When MgRh2Sn4 [R-3m] is calculated with r2SCAN, the average volume per atom is 21.9 Å3/atom. We ran r2SCAN on Rh5IrB4 [C2/m] and found that its ε$_{2}$ at 3 eV excluding the intraband (Drude) term is 12 and its ε$_{2}$ at 5 eV excluding the intraband (Drude) term is 10. We ran HSE06 on potassium promethium terbium telluride (K$_{3}$PmTb$_{2}$Te$_{6}$) [C2/m, monoclinic] (remark: 4f levels left out) and found that its calculated minimum direct band gap is 2.53 eV, its calculated band gap including spin-orbit coupling is 1.58 eV and its calculated SOC-corrected minimum direct gap is 2.40 eV. We ran r2SCAN on ScZr3O [Pm-3m] and found that its Sc 3d PDOS per atom integrated over occupied states is 1.8, its mean energy of the filled scandium 3d states measured from the Fermi level is -1.06 eV, its Zr 4d PDOS per atom integrated over occupied states is 3.0, its mean energy of the filled zirconium 4d states measured from the Fermi level is -1.56 eV, its O 2p PDOS per atom integrated over occupied states is 4.8 and its mean energy of the filled oxygen 2p states measured from the Fermi level is -6.95 eV. When Cs$_{2}$LiFe(CN)$_{6}$ [Fm-3m, cubic] is calculated with r2SCAN, the formation energy per atom is -0.20 eV atom⁻¹. When the Fd-3m Si(100)/C2/c ZrMo$_{2}$O$_{8}$(001) heterojunction is calculated with r2SCAN+rVV10 with HSE06 band edges, the valence band lineup (Si measured from ZrMo$_{2}$O$_{8}$) is 3.31 eV and the conduction band lineup (Si measured from ZrMo$_{2}$O$_{8}$) is 0.10 eV. We ran r2SCAN+rVV10 on amorphous Ta51Si19Al15Ti15 oxide (remark: a learned potential made the glass) and found that its specific mass is 5.59 g/cm3. We ran HSEsol on intermetallic Ta$_{2}$AuMg [P4/mmm, tetragonal] and found that its elastic-constant Debye temperature T$_{D}$ is 266.5 K. When bismuth scandium selenide (BiSc$_{5}$Se$_{4}$) [Immm, orthorhombic] is calculated with r2SCAN, the ε$_{2}$ at 0.5 eV excluding the intraband (Drude) term is 40, the ε$_{2}$ at 0.75 eV excluding the intraband (Drude) term is 14, the ε$_{2}$ at 1 eV excluding the intraband (Drude) term is 7.0, the ε$_{2}$ at 1.25 eV excluding the intraband (Drude) term is 5.6, the ε$_{2}$ at 1.5 eV excluding the intraband (Drude) term is 4.6 and the ε$_{2}$ at 2 eV excluding the intraband (Drude) term is 4.7. When calcium cobalt phosphide (CaCo$_{3}$P$_{2}$) [C2/m, monoclinic] is calculated with r2SCAN, the average volume per atom is 13.6 Å3/atom. We ran PBEsol on the (001) face of intermetallic Nb$_{4}$Au [C2/m, monoclinic] (5.4 Å thick layer) and found that its density of states within about 0.2 eV of the Fermi energy is 1.243 states/eV per atom. We ran MACE-MPA-0 (machine-learned potential) on Fe2TeSeS2 [Pm] (+1% biaxial strain in the (100) plane) and found that its elastic strain energy is 1.693 meV per atom and its mean in-plane stress σ$_{∥}$ (positive = tensile) is 1.659 GPa. When NbAu2 [Cmcm] is calculated with r2SCAN, the average volume per atom is 17.4 Å3/atom. Measurements on NbAu2 (P6/mmm) find a volume of 16.89 Å³/atom (diffraction). We ran r2SCAN with HSE06 band edges on a vacant oxygen site in CaSn(BO$_{3}$)$_{2}$ [R-3, rhombohedral] (remark: further charges may be stable) and found that its 300 K emission peak width (FWHM) for capture of a VBM hole by the 0 charge state is 0.89 eV. We ran r2SCAN+rVV10 on a film of K(110) on N-ended ε-Fe2N-structured Ta$_{2}$N(0001) and found that its work of separation is 1.05 J m⁻², its interfacial work of adhesion (bounded above by 2γ of the metal) is 0.26 J m⁻², its contact angle is 0 ° and its interface spacing is 2.19 Å. When silver interstitial migration in orthorhombic disilicon dinitride oxide (charge state +1) is calculated with RPA+ on HSE06's orbitals (remark: this method missed its lab check), the migration barrier along [0 0 1] is 0.72 eV. When the (100) face of intermetallic CrPd$_{8}$ [I4/mmm, tetragonal] (8.2 Å thick layer) is calculated with PBEsol+DMFT (remark: not the ground state), the largest persistent d-electron local moment in the paramagnet is 4.358 Bohr magnetons and the largest instantaneous d-shell magnetic moment is 4.441 Bohr magnetons. We ran HSE06+D3(BJ) on 2H-tungsten(IV) selenide (uniaxial [11-20] strain of -1.5%) and found that its calculated direct gap E$_{g}$,dir is 2.029 eV. In the lab, WSe2 (P63/mmc) shows a smallest direct gap of 1.69 eV (as the energy of the A exciton, extrapolated to 0 K, by reflectance contrast spectroscopy, on a flake 20 nm thick). When Sc$_{2}$AsSe [Pmmn, orthorhombic] is calculated with r2SCAN, the unscreened Drude ħω_p is 4.16 eV, the lowest of the three principal unscreened plasma energies is 3.30 eV, the first (lowest) plasmon energy is 1.41 eV, the width of the transparent region above the plasmon frequency is 0.00 eV, the solar-weighted absorptance of an optically thick sample is 58 % and the T$_{lum}$ (film thickness 10 nm) is 54 %. We ran r2SCAN on copper indium fluoride (CuInF$_{5}$) [C2/c, monoclinic] and found that its elastic constant C$_{46}$ is -7.7 GPa. We ran derived from HSE06, and from the study of a defect (r2SCAN, against HSE06's band edges) on B on C's site in C [Fd-3m] and found that its distance from the dopant's acceptor transition level to the nearer of the VBM and CBM is 0.28 eV. When CsTiO(AsO$_{4}$) [Pna2$_{1}$, orthorhombic] is calculated with HSE06, the calculated minimum direct band gap is 4.73 eV and the calculated band gap including spin-orbit coupling is 4.73 eV. When intermetallic BaYSn [P4/nmm, tetragonal] is calculated with r2SCAN, the main component V$_{zz}$ of the EFG tensor at Ba is -1.01 ×10²¹ V/m², the η of the EFG at Ba is 0.00, the absolute value of eQV_zz/h at the barium nucleus is 5.74 MHz, the highest pure quadrupole resonance frequency of barium is 2.87 MHz, the main component V$_{zz}$ of the EFG tensor at Y is 0.60 ×10²¹ V/m² and the η of the EFG at Y is 0.00. We ran MEAM (force field) on delta-Pd2Al3 [P-3m1] (at 4.5 GPa) and found that its softest optical mode frequency at q = 0 (negative if unstable) is 98.17 cm⁻¹.